Calculated properties

Formula  Space group  Case  experimental value  Functional  Volume [Å³/atom]
HfTa2P  Cmcm  -  -  r2SCAN meta-GGA  17
Zr4CoRh  P4/mmm  1 + 1 superlattice  -  r2SCAN meta-GGA  19
Cu2InBSe4  I-4  -  -  r2SCAN+SOC  21
LiTeO2Br  P21/m  -  -  r2SCAN meta-GGA  17
MnN2Se2  C2/m  -  -  r2SCAN+rVV10  21
Sr3Al3Ge2NbO14  P321  -  -  r2SCAN meta-GGA  13
SnSiO4  Cmmm  -1% uniaxial strain along [001]  -  r2SCAN meta-GGA  10
In4As3Bi  P-43m  -  -  MACE-MPA-0 (machine-learned potential)  32
BaBiF6  R-3m  -  -  optB88-vdW  17
BaSO4  Pnma  -  volume 14.46 Å³/atom (diffraction)  BLYP  16
HfMoSi  Ima2  -  -  vdW-DF-C09  16
Y5AgSe8  I-4  -  -  SevenNet-0 (machine-learned potential)  24
Tl3Sc2CrSe6  C2/m  -  -  r2SCAN+rVV10  25
Hf3Ti3In2  C222  -  -  DFT (PBEsol)  19
MgCdZn2Se2S2  C2  -2.25% biaxial strain in the (001) plane  -  HSE06 hybrid DFT  23
C8H18N2O12Se2V2  P-1  -  volume 10.36 Å³/atom (100 K, diffraction)  r2SCAN+U+rVV10  10
RbCoRhS3  P21/m  -  -  r2SCAN meta-GGA  21
C4H8N2O2Se  P-1  +1% biaxial strain in the (010) plane  -  r2SCAN+D3(BJ)-ATM  10
Sc3In3Sb2Te4  P-1  -  -  DFT (PBEsol)  28
NbSe  P63/mmc  -  -  rMS-RPBEl  18
Zn5CdBe2S4Te4  Cm  -  -  r2SCAN meta-GGA  23
Sc3Sb2Se  P-3m1  -  -  r2SCAN meta-GGA  24
InAl2P3  P3m1  -  -  DFT (PBEsol)  22
Nb5Ir4Zn  P4/mmm  -  -  r2SCAN meta-GGA  16